| Crystal | Symmetry | System | Functional | Remark | Result | experimental value |
|---|---|---|---|---|---|---|
| CsCrGeTe3 | P2_1/m, No. 11 | - | r2SCAN+SOC | - | magnetic anisotropy energy density 0.20 MJ/m³; E_MCA 0.25 meV per magnetic atom; magnetization due to electron spin 0.17 T | - |
| MnBr2Cl | Pnna, No. 52 | - | DFT-HSE06 | - | calculated Eg^dir 0.33 eV | - |
| KZnBi | P4/nmm, No. 129 | - | DFT-r2SCAN | - | E_f -0.35 eV per atom | - |
| CsGaTe2 | C2/c, No. 15 | - | DFT-r2SCAN | - | lowest zone-centre optic mode frequency (negative when imaginary) 16.61 cm⁻¹; average electronic part of the relative permittivity 4.861; long-wavelength refractive index n∞ averaged over polarisation directions 2.205 | - |
| Cd4SnSe5 | I4/mmm | on the lattice of Cd4SnS5 | DFT-r2SCAN | without LO-TO splitting | ω_max(Γ) 210 cm⁻¹ | - |
| Ba3LaBiS6 | R-3c, No. 167 | - | r2SCAN+rVV10 | - | abs(CQ) for La 61.6 MHz; max. NQR freq. (La) 13.2 MHz; electric field gradient Vzz at Bi -3.31 ×10²¹ V/m²; asymmetry parameter η of the Bi EFG tensor 0.00; abs(CQ) for Bi 33.8 MHz; max. NQR freq. (Bi) 5.63 MHz | - |
| SrLaPt2 | P4/mmm, No. 123 | - | DFT-r2SCAN | - | density of states at the Fermi energy 0.40 per eV per atom | - |
| GaHfMoO6 | P42nm | - | r2SCAN+U | - | Mo-projected spin moment magnitude from a calculation with spin-orbit coupling 0.55 μB | - |
| Y3Cu4Zn2 | C2/m, No. 12 | - | MACE-MPA-0 (machine-learned potential) | - | E_f -0.30 eV per atom | - |
| CsKReBr6 | F-43m, No. 216 | - | DFT-PBEsol | not the ground state | lowest zone-centre optic mode frequency (negative when imaginary) 15.29 cm⁻¹ | - |
| θ-CuAl2 | I4/mcm | on the r2SCAN structure | RPA | - | incompressibility 96 GPa | bulk modulus 113.4 GPa (4.2 K, ultrasonic pulse-echo) |
| Mg6PdIn | P4/mmm, No. 123 | - | DFT-r2SCAN | - | Pd-4d N(EF) per eV per Pd atom 0.093; In-5s N(EF) per eV per In atom 0.056; In-5p N(EF) per eV per In atom 0.60 | - |
| Ni8PtSi4B2 | I-42m | - | DFT-r2SCAN | - | electric field gradient Vzz at Ni -2.08 ×10²¹ V/m²; asymmetry parameter η of the Ni EFG tensor 0.72; abs(CQ) for Ni 8.15 MHz; max. NQR freq. (Ni) 4.41 MHz; electric field gradient Vzz at Si 3.79 ×10²¹ V/m² | - |
| Ca3Sc8ThO16 | P2_1, No. 4 | - | DFT-r2SCAN | - | theoretical density 4.80 g/cm3; decomposition energy ΔEd (compound minus competing phases) 64 meV per atom; E_coh per atom 6.82 eV per atom; N(EF) 0.19 per eV per atom | - |
| C10H4Cl8N2Zn | P4_2nm, No. 102 | - | r2SCAN+rVV10 | - | avg. Bader vol. (Zn) 12.2 Å3; avg. Bader vol. (C) 9.3 Å3; avg. Bader vol. (N) 13.6 Å3; avg. Bader vol. (H) 5.6 Å3; avg. Bader vol. (Cl) 30.1 Å3 | - |
| RuPtO4 | Cmmm, No. 65 | +2.4% (001) biaxial strain, out-of-plane dimension fixed | DFT-HSE06 | doubtful: the run may have ended in a false, metastable or unconverged electronic or spin state | lowest zone-centre optic mode frequency (negative when imaginary) -1395 cm⁻¹ | - |
| LaRhGa(100) surface | P4/nmm, No. 129 | thickness t = 8.6 Å | HSE12s | doubtful: it includes the strain energy of another functional's geometry | E_surf 1.05 J/m^2 | - |
| K6Ag6BrF23 | Cm | - | DFT-HSE06 | - | calculated electronic band gap 2.40 eV | - |
| Mg4Pt | Pbam, No. 55 | - | DFT-r2SCAN | - | unscreened Drude plasma energy 6.36 eV; minimum unscreened plasma energy over polarizations 5.71 eV; first (lowest) plasmon energy 11.43 eV; plasmonic figure of merit −ε′/ε″ at 633 nm 1.5; opaque-surface solar absorptance α_sol 22 %; luminous transmittance of a 10 nm thick film 31 % | - |
| LaAuGa2Al4 | P4/mmm | - | DFT-r2SCAN | - | Fermi-level density of states g(EF) in the presence of SOC 0.22 per eV per atom | - |
| HfO2 | Pca2_1, No. 29 | Si_Hf–V_Hf center | DFT-r2SCAN | the host may rearrange around Si_Hf–v_Hf(-2); v_Hf can rearrange into a lower defect | pair binding energy (Si_Hf (q = 0) + V_Hf (q = -2) ⇌ (Si_Hf-V_Hf) (q = -2), isolated defects minus complex) 1.20 eV | - |
| hexagonal titanium (10-11)/orthorhombic InGaN2 (100) [wurtzite (11-20)] interface | - | - | r2SCAN+rVV10 with HSE06 band edges | this method failed a lab check: a barrier's change between two metals on one substrate | barrier height ΦBn -0.31 eV; barrier height ΦBp 1.91 eV | - |
| FrTlNiF6 | Imma, No. 74 | - | r2SCAN+U | has imaginary modes | min. phonon freq. (imag. as negative) -25 cm⁻¹; maximum phonon wavenumber 554 cm⁻¹; zone-center wavenumber νLO of the highest longitudinal mode 544 cm⁻¹ | - |
| cubic platinum diphosphide (100) on tetragonal tin(IV) fluoride (001) | - | - | r2SCAN+rVV10 | - | work of separation W_sep 0.48 J/m^2; shortest interfacial contact distance 2.40 Å; interface dipole (ID) -1.60 eV | - |